Formula, Space group, System, experimental value, Method, Remark, Result
AlYLa, I4mm, -, -, r2SCAN, -, C_abs/V of a small sphere in water (400–700 nm) 19 μm²/μm³; C_abs/V of a small sphere in water (700–1350 nm) 5.3 μm²/μm³
film of body-centered cubic Nb(110) on cubic RuSi(110), -, -, -, r²SCAN+rVV10, -, shortest nearest-neighbor distance across the interface 2.44 Å; interface dipole -0.561 eV
DyCuTe₂O₆Cl, P2₁/c, -, -, r²SCAN shifted to the HSE06 gap, 4f levels left out, direct optical absorption onset E_onset at 1 μm⁻¹ 3.89 eV; calculated energy difference ΔE (absorption onset minus band gap) 0.04 eV; direct optical absorption onset E_onset at 10 μm⁻¹ 3.94 eV; absorption coefficient at 589 nm from direct transitions 0.00 per μm; ideal solar cell efficiency for a 0.5 μm thick absorber with direct absorption only 0.1 %
Ti₂LaSrO₆, I4̄2m, -, -, r²SCAN+U, -, partial DOS of Sr 4d states at EF per eV and Sr atom 0.016; partial DOS of La 5d states at EF per eV and La atom 0.049; partial DOS of La 4f states at EF per eV and La atom 0.072; partial DOS of Ti 3d states at EF per eV and Ti atom 0.80; partial DOS of O 2p states at EF per eV and O atom 0.032
IrSrO₃, C2/c, -, -, HSE06, -, magnitude of the largest Ir magnetic moment within atomic spheres 0.50 μB; magnitude of the largest O magnetic moment within atomic spheres 0.11 μB
Sc2Rh5AgB2, P4/mbm, -, -, r2SCAN, -, DOS(EF) 0.48 per eV per atom
YScO2(O2), Cm, "Cl on O's site, site 2a at 0.78 0 0.66", -, HSE06, -, (1+/1-) CTL above the VBM 2.39 eV; (1+/1-) CTL below the CBM 3.06 eV
Am₃CrN₅, I4/mcm, -, -, r2SCAN, -, magnetic moment per atom 2.00 μB per atom
ZnMgS₂(100), Pna2₁, "ZnMgS2 termination above ZnMgS2, from the bulk band edges", -, r2SCAN, -, E_vac − E_VBM 6.56 eV
CuYCaSi₃, Fmmm, -, -, r2SCAN, -, second-order elastic constant C11 219 GPa; second-order elastic constant C12 34.1 GPa; second-order elastic constant C13 61.5 GPa; second-order elastic constant C22 132 GPa; second-order elastic constant C23 34.1 GPa; second-order elastic constant C33 224 GPa
Li2ThSnSe4, P2/m, -1% biaxial strain in the (001) plane, -, r2SCAN, -, lowest ω_opt(Γ) (< 0 if imaginary) 30.27 cm-1
Pd2ZnIn4, R-3m, -, -, r2SCAN, -, number of 4d electrons per palladium atom in filled states 9.3; centroid of the occupied Pd 4d PDOS (EF = 0) -3.41 eV; number of 3d electrons per zinc atom in filled states 10; centroid of the occupied Zn 3d PDOS (EF = 0) -7.49 eV; number of 5s electrons per indium atom in filled states 1.2; centroid of the occupied In 5s PDOS (EF = 0) -5.37 eV
Si₂HI, P2₁, -, -, r²SCAN+rVV10, -, volume 25.3 A^3/atom
film of orthorhombic ScAlO₃(001) on cubic ZnTe(110), -, -, -, r²SCAN+rVV10, -, interfacial work of separation 0.619 J/m²; shortest nearest-neighbor distance across the interface 1.96 Å; interface dipole -0.533 eV
Sr₃Ba₃As₄P₂, P6̄2m, holes, -, HSE06 with spin–orbit coupling, -, (S²σ/τ)_max at room temperature 4.0 ×10¹⁰ W/(m K² s); (S²σ/τ)_max at T = 600 K 12 ×10¹⁰ W/(m K² s); (S²σ/τ)_max at T = 900 K 17 ×10¹⁰ W/(m K² s)
In₂Hg₂ClF, Pmc2₁, -, -, r²SCAN+rVV10, -, total DOS at the Fermi energy calculated with SOC 0.09 per eV per atom
cinnabar-type HgTe, -, -, -, r²SCAN+rVV10, -, per cent change in a-axis length for a unit-cell volume change of 1 per cent 0.41; percentage lattice strain Δc/c at 1% volume dilatation 0.18
Sc2MgZn16, R3m, -, -, r2SCAN, -, volume 15.2 A^3/atom
Cd₄SSe₃(010), C2/m, t_film = 7.9 Å, -, r²SCAN+SOC, doubtful: it includes the strain energy of another functional's geometry, surface energy per unit area 0.57 J/m²
Sr3MgTc2O9, P-3m1, -, -, r2SCAN, -, energy above the convex hull 0.0 meV per atom; cohesive energy (E_coh) 5.57 eV/atom; ρ_calc 5.67 g/cm³
NaZr3Te6, P-31m, spin-orbit: if heavy, -, "the bands' velocities (r²SCAN, with PBEsol's spin-orbit correction)", -, plasma energy ħω_p (r2SCAN) 2.40 eV
ZrCu₄S₄, I4̄2m, -, -, r2SCAN, -, ε_inf 8.10; ε_ionic 1.61; index of refraction 2.85; n_max − n_min 0.046; below-gap reflectance 0.230; clamped-ion polarisability 27.7 Å³ per formula unit
BiSeI, Pnma, -, "band gap 1.31 eV (single crystal, optical measurement)", HSE06, -, calculated band gap 2.17 eV
OsK₃Rb₂O₆, C2/m, 189Os Mössbauer effect, -, r2SCAN, -, isomer shift δ at the Os site referred to the iridium-189 source -1.67 mm/s